Simulation summary

non-crystalline GaMgOx (Ga:Mg = 95:5) was studied in r²SCAN+rVV10 (remark: a learned potential made the glass), where its Cahill-Watson-Pohl minimum thermal conductivity at T = 300 K equals 1.1 W/(m K), its high-temperature minimum thermal conductivity (Cahill model) equals 1.2 W/(m K), its compressional wave velocity equals 5.51 km s⁻¹ and its transverse acoustic velocity equals 2.91 km s⁻¹. the LaPt3Al2(0001) surface (P6/mmm, no. 191) (3 Pt termination above LaAl2) was studied in r2SCAN meta-GGA, where its WF equals 4.69 eV. La2MgAg3Sn4 (P-4m2, no. 115) was studied in r2SCAN meta-GGA, where its lanthanum 5d density of states at the Fermi energy per eV per lanthanum atom equals 0.57, its lanthanum 4f density of states at the Fermi energy per eV per lanthanum atom equals 0.087, its silver 4d density of states at the Fermi energy per eV per silver atom equals 0.069, its tin 5s density of states at the Fermi energy per eV per tin atom equals 0.046 and its tin 5p density of states at the Fermi energy per eV per tin atom equals 0.33. A neutral V(O) center in α-SrCr2O4 (4e site (0.25, 0.58, 0.17), under O-rich conditions) was studied in r²SCAN+U, where its change in total magnetic moment equals 0.0 Bohr magnetons. ordered Ba0.5Sr0.5As (P-62m, no. 189) was studied in r²SCAN+rVV10, where its smallest arsenic–arsenic separation d_min equals 2.51 Å, its shortest Sr–As distance equals 3.18 Å and its shortest Ba–As distance equals 3.29 Å. Within r2SCAN meta-GGA, Ni3Cu3Al2 (Pmmm, no. 47) is found to have a real part of the dielectric function at 633 nm of -7.8 and an imaginary part of the dielectric constant at a wavelength of 633 nm of 15. ordered Ga0.2Al0.8P0.8Sb0.2 (R3m, no. 160) was studied in HSE06 hybrid DFT, where its calculated Eg^dir equals 0.922 eV. LaIn(AsO4)2 (I-4, no. 82) was studied in r2SCAN meta-GGA, where its cell volume per atom equals 12.1 Å^3/atom. Within r²SCAN+U, La3VO6 (Cmc2_1, no. 36) is found to have a ferroelectric switching barrier (upper bound) of 278 meV/atom. SrGeOSe2 (P2_12_12_1, no. 19) was studied in r2SCAN meta-GGA, where its bulk elastic modulus equals 25 GPa. Within GAM, ordered Hg0.75Zn0.25Se0.25Te0.75 (Pmm2, no. 25) ((001)-plane biaxial strain: +1.6%) is found to have a min. optical phonon freq. at Γ (imag. as negative) of 20.72 1/cm. V4GaSi (P4/mmm) was studied in PET-MAD-S 1.6 (machine-learned potential), where its elastic stiffness constant C44 equals 94.50 GPa and its Poisson's ratio (Voigt–Reuss–Hill average) equals 0.310. La2Zn2SbAsO2 (P4mm) was studied in HSE06 hybrid DFT, where its calculated energy band gap equals 0.90 eV. Within HSEsol, D019 WCo3 ((0001)-plane biaxial strain: -3%) is found to have a calculated energy band gap of 0.00 eV. Within HSE06 hybrid DFT, Pb2Bi2Se5 (P-3m1, no. 164) is found to have a calculated smallest direct gap of 0.81 eV. RbBrCl2 (R-3m, no. 166) was studied in DFT-LDA, where its electron effective mass equals 0.80 m₀. Li2HfBr6 (P-31m) was studied in r²SCAN + spin-orbit coupling, where its magnitude of the valence-band spin splitting equals 0.00 meV, its valence-band spin-splitting coefficient α equals 0.00 eV Å, its conduction-band spin splitting Δc equals 0.00 meV and its linear spin-splitting coefficient of the conduction band equals 0.00 eV Å. PbFe2Cl8 (C2/m, no. 12) was studied in r²SCAN+U+rVV10, where its shortest Fe–Cl distance equals 2.17 Å and its shortest Pb–Cl distance equals 2.87 Å. When RhSe2 (Pa-3) is measured, the volume is 17.84 Å³/atom (diffraction). Within r2SCAN meta-GGA, pyrite-type RhSe2 is found to have a cell volume per atom of 18.4 Å^3/atom. Within r2SCAN meta-GGA, cerussite (PbCO3) (Pnma) is found to have a hole effective mass along c of 1.3 m₀, a hole eff. mass (b direction) of 1.7 m₀ and a hole effective mass along the a axis of 4.7 m₀. Measurements on CoP2 (P21/c) find a band gap of 0.34 eV (powder, temperature dependence of resistivity). Within PBE+D3, CoP2 (P2_1/c, no. 14) is found to have a calculated energy band gap of 0.49 eV. Within PET-MAD-S 1.6+D3(BJ) (machine-learned potential), SrThBr6 (C2/m, no. 12) (constrained to the CaThBr6 lattice) is found to have a min. optical phonon freq. at Γ (imag. as negative) of 26.27 1/cm. (H3O)F (Pnma, no. 62) was studied in r²SCAN + spin-orbit coupling, where its magnitude of the valence-band spin splitting equals 0.00 meV, its valence-band spin-splitting coefficient α equals 0.00 eV Å, its conduction-band spin splitting Δc equals 0.00 meV and its linear spin-splitting coefficient of the conduction band equals 0.00 eV Å. Within HSE06 + spin-orbit coupling, holes in BaAsS3 (P2_1/c, no. 14) is found to have a thermopower at 900 K for a doping level of 1e+18 cm⁻³ of 777 uV/K, a thermopower at 900 K for a doping level of 1e+19 cm⁻³ of 578 uV/K, a thermopower at 900 K for a doping level of 1e+20 cm⁻³ of 380 uV/K and a thermopower at 900 K for a doping level of 1e+21 cm⁻³ of 177 uV/K.